tetragonal CaAg2CuF8 (space group I-4)
functional: PBEsol+DMFT
electronic specific heat coefficient: 38.02 mJ/(mol K²)

CoPdF6 (space group R-3)
functional: r²SCAN+U
vibrational contribution to the entropy at 50 K: 11.2 J/(mol K)
vibrational contribution to the entropy at 100 K: 44.0 J/(mol K)
vibrational contribution to the entropy at 200 K: 116.8 J/(mol K)
vibrational contribution to the entropy at 298 K: 176.8 J/(mol K)
vibrational contribution to the entropy at 600 K: 300.8 J/(mol K)
vibrational contribution to the entropy at 1000 K: 400.0 J/(mol K)

tetragonal Sn5As4P (space group I4/mmm)
functional: DFT (r2SCAN)
formation energy relative to the convex hull: 37 meV atom⁻¹
cohesive energy: 3.15 eV/atom
density of states at the Fermi energy: 0.31 per eV per atom
unenhanced Sommerfeld coefficient γ: 7.4 mJ/(mol K²)
crystal density: 6.59 g cm⁻³
ΔHf (incl. SOC): -0.029 eV/atom

hexagonal Cd(OH)Cl (space group P6_3mc)
functional: r²SCAN+rVV10
vibrational contribution to the entropy at 50 K: 15.2 J/(mol K)
vibrational contribution to the entropy at 100 K: 37.2 J/(mol K)
vibrational contribution to the entropy at 200 K: 74.0 J/(mol K)
vibrational contribution to the entropy at 298 K: 101.6 J/(mol K)
vibrational contribution to the entropy at 600 K: 158.0 J/(mol K)
vibrational contribution to the entropy at 1000 K: 203.2 J/(mol K)
experiment: standard entropy = 21 cal/(mol K) (298 K)

MoSnSSe3 (space group Cm)
functional: PBEsol+DMFT
electronic specific heat coefficient: 3.864 mJ/(mol K²)

full-Heusler Sr2AuBi
functional: r²SCAN+rVV10, harmonic, at constant volume
molar heat capacity at constant volume at 298 K (harmonic, r²SCAN): 98.4 J/(mol K)

MgHf2Sn (space group P4/mmm)
functional: PET-OMAD-S (machine-learned potential)
minimum optical phonon frequency ω_min at the Γ point (imaginary modes negative): 125.5 cm^-1
directionally averaged linear coefficient of thermal expansion (CTE) at 300 K: 13.82 10⁻⁶/K
thermodynamic Grüneisen parameter γth at 300 K: 1.890
heat capacity Cp at 300 K: 97.56 J/(mol K)
standard entropy at 298.15 K: 153.60 J/(mol K)

orthorhombic Sc6O (space group Pnma)
functional: DFT (r2SCAN)
formation energy relative to the convex hull: 32 meV atom⁻¹
cohesive energy: 4.74 eV/atom
density of states at the Fermi energy: 0.80 per eV per atom
unenhanced Sommerfeld coefficient γ: 13.30 mJ/(mol K²)
crystal density: 3.24 g cm⁻³

orthorhombic BiMn2O2(PO4) (space group Pnma)
functional: r²SCAN+U
vibrational contribution to the entropy at 50 K: 21 J/(mol K)
vibrational contribution to the entropy at 100 K: 65 J/(mol K)
vibrational contribution to the entropy at 200 K: 148 J/(mol K)
vibrational contribution to the entropy at 298 K: 215 J/(mol K)
vibrational contribution to the entropy at 600 K: 360 J/(mol K)
vibrational contribution to the entropy at 1000 K: 480 J/(mol K)

triclinic FeRhPt4 (space group P-1)
functional: DFT (r2SCAN)
formation energy relative to the convex hull: 66 meV atom⁻¹
cohesive energy: 5.62 eV/atom
density of states at the Fermi energy: 0.81 per eV per atom
unenhanced Sommerfeld coefficient γ: 11.52 mJ/(mol K²)
crystal density: 17.61 g cm⁻³
ΔHf (incl. SOC): -0.136 eV/atom

trigonal TaNb4V (space group P-3m1)
functional: DFT (r2SCAN)
formation energy relative to the convex hull: 53 meV atom⁻¹
cohesive energy: 6.38 eV/atom
density of states at the Fermi energy: 1.02 per eV per atom
unenhanced Sommerfeld coefficient γ: 14.46 mJ/(mol K²)
crystal density: 9.55 g cm⁻³
ΔHf (incl. SOC): 0.016 eV/atom

orthorhombic ScMg4Zr (space group Pmmm)
functional: DFT (r2SCAN)
formation energy relative to the convex hull: 80 meV atom⁻¹
cohesive energy: 2.72 eV/atom
density of states at the Fermi energy: 0.87 per eV per atom
unenhanced Sommerfeld coefficient γ: 12.36 mJ/(mol K²)
crystal density: 2.84 g cm⁻³

tetragonal HfVFeNi (space group P4mm)
functional: PBEsol+DMFT
electronic specific heat coefficient: 10.796 mJ/(mol K²)

Ta2AlC MAX phase
functional: DFT (r2SCAN)
molar heat capacity at constant volume at 50 K: 15.6 J/(mol K)
molar heat capacity at constant volume at 100 K: 43.2 J/(mol K)
molar heat capacity at constant volume at 200 K: 68.4 J/(mol K)
molar heat capacity at constant volume at 298 K: 80.8 J/(mol K)
molar heat capacity at constant volume at 600 K: 93.6 J/(mol K)
molar heat capacity at constant volume at 1000 K: 97.6 J/(mol K)
experiment: heat capacity = 93.6 J/(mol K) (polycrystal, 298 K, experiment)

tetragonal VCuZn2 (space group P4/mmm)
functional: DFT (r2SCAN)
formation energy relative to the convex hull: 0.0 meV atom⁻¹
cohesive energy: 3.00 eV/atom
density of states at the Fermi energy: 0.32 per eV per atom
unenhanced Sommerfeld coefficient γ: 3.00 mJ/(mol K²)
crystal density: 7.73 g cm⁻³

hexagonal LaAgIn (space group P-62m)
functional: DFT (r2SCAN)
formation energy relative to the convex hull: 26 meV atom⁻¹
cohesive energy: 3.59 eV/atom
density of states at the Fermi energy: 0.57 per eV per atom
unenhanced Sommerfeld coefficient γ: 3.99 mJ/(mol K²)
crystal density: 7.73 g cm⁻³

tetragonal TaNbNi6 (space group P4/mmm)
functional: r²SCAN, harmonic
first phonon band gap edge ratio from r2SCAN (upper/lower, 1 when there is no gap): 1
r2SCAN ZPE: 35.3 meV atom⁻¹
r²SCAN-calculated S_vib at 298 K: 233.6 J/(mol K)
harmonic vibrational heat capacity per unit volume at 298 K calculated with r2SCAN: 3.2 MJ/(m³·K)

amorphous Al–W–O (31.2 at.% Al, 5.5 at.% W and 63.3 at.% O)
functional: r²SCAN+rVV10
remark: a learned potential made the glass
S_vib(300 K): 1.76 k_B per atom
zero-point energy: 88.2 meV atom⁻¹

hexagonal Sr2Pd6P3 (space group P-62m)
functional: DFT (r2SCAN)
formation energy relative to the convex hull: 49 meV atom⁻¹
cohesive energy: 4.31 eV/atom
density of states at the Fermi energy: 0.23 per eV per atom
unenhanced Sommerfeld coefficient γ: 5.9 mJ/(mol K²)
crystal density: 7.54 g cm⁻³

Ga3Sn5 (space group P4/mmm)
functional: DFT (r2SCAN)
formation energy relative to the convex hull: 228 meV atom⁻¹
cohesive energy: 2.87 eV/atom
density of states at the Fermi energy: 0.52 per eV per atom
unenhanced Sommerfeld coefficient γ: 9.68 mJ/(mol K²)
crystal density: 6.93 g cm⁻³
ΔHf (incl. SOC): 0.232 eV/atom

tetragonal TiCo2Ni (space group I-4m2)
functional: PBEsol+DMFT
electronic specific heat coefficient: 41.04 mJ/(mol K²)

CuTi glass (atomic ratio Cu:Ti = 74:26)
functional: DFT (r2SCAN)
remark: a learned potential made the glass; some cells are partly ordered
S_vib(300 K): 3.97 k_B per atom
zero-point energy: 32.1 meV atom⁻¹

orthorhombic Ce2Al2Sn (space group Cmcm)
functional: DFT (r2SCAN)
cohesive energy: 4.27 eV/atom
density of states at the Fermi energy: 0.66 per eV per atom
unenhanced Sommerfeld coefficient γ: 7.75 mJ/(mol K²)
crystal density: 5.54 g cm⁻³
ΔHf (incl. SOC): -0.595 eV/atom

W2NiP3 (space group C2/m), (100) surface, 12.1 Å film
functional: PBEsol+DMFT
remark: doubtful: the k-mesh, or the interpolation on it, may be too coarse
electronic specific heat coefficient: 10.578 mJ/(mol K²)

orthorhombic Sr5As2S2 (space group Cmcm)
functional: PET-MAD, harmonic, at constant volume, on a structure that the potential relaxed and DFT didn't
lattice specific heat Cv at 298 K (harmonic phonons, ML potential): 216.0 J/(mol K)

tetragonal CuTi2Sb3 (space group P-4m2)
functional: PBEsol+DMFT
electronic specific heat coefficient: 15.558 mJ/(mol K²)

rhombohedral Hf4CN3 (space group R-3m)
functional: DFT (r2SCAN)
vibrational contribution to the entropy at 50 K: 12.0 J/(mol K)
vibrational contribution to the entropy at 100 K: 49.6 J/(mol K)
vibrational contribution to the entropy at 200 K: 119.2 J/(mol K)
vibrational contribution to the entropy at 298 K: 176.0 J/(mol K)
vibrational contribution to the entropy at 600 K: 297.6 J/(mol K)
vibrational contribution to the entropy at 1000 K: 395.2 J/(mol K)

tetragonal RuRh2Pd (space group P4/mmm), (110)-oriented surface, slab thickness = 3.8 Å
functional: PBEsol+DMFT
electronic specific heat coefficient: 28.588 mJ/(mol K²)

hexagonal AgIn2AlO5 (space group P-6m2)
functional: a learned potential, harmonic, at constant volume, without any electrons' part, on a structure that the potential relaxed and DFT didn't
lattice specific heat Cv at 298 K (harmonic phonons, ML potential): 169.2 J/(mol K)

orthorhombic La3Ir2Ge3 (space group Cmcm)
functional: DFT (r2SCAN)
formation energy relative to the convex hull: 37 meV atom⁻¹
cohesive energy: 5.62 eV/atom
density of states at the Fermi energy: 0.64 per eV per atom
unenhanced Sommerfeld coefficient γ: 12.08 mJ/(mol K²)
crystal density: 9.17 g cm⁻³
ΔHf (incl. SOC): -0.913 eV/atom

tetragonal TiOS (space group I4/m)
functional: r²SCAN+rVV10, harmonic, at constant volume
molar heat capacity at constant volume at 298 K (harmonic, r²SCAN): 61.5 J/(mol K)

rhombohedral Ag6GeF12 (space group R-3)
functional: DFT (r2SCAN)
formation energy relative to the convex hull: 4 meV atom⁻¹
cohesive energy: 3.30 eV/atom
density of states at the Fermi energy: 0.41 per eV per atom
unenhanced Sommerfeld coefficient γ: 18.2 mJ/(mol K²)
crystal density: 5.66 g cm⁻³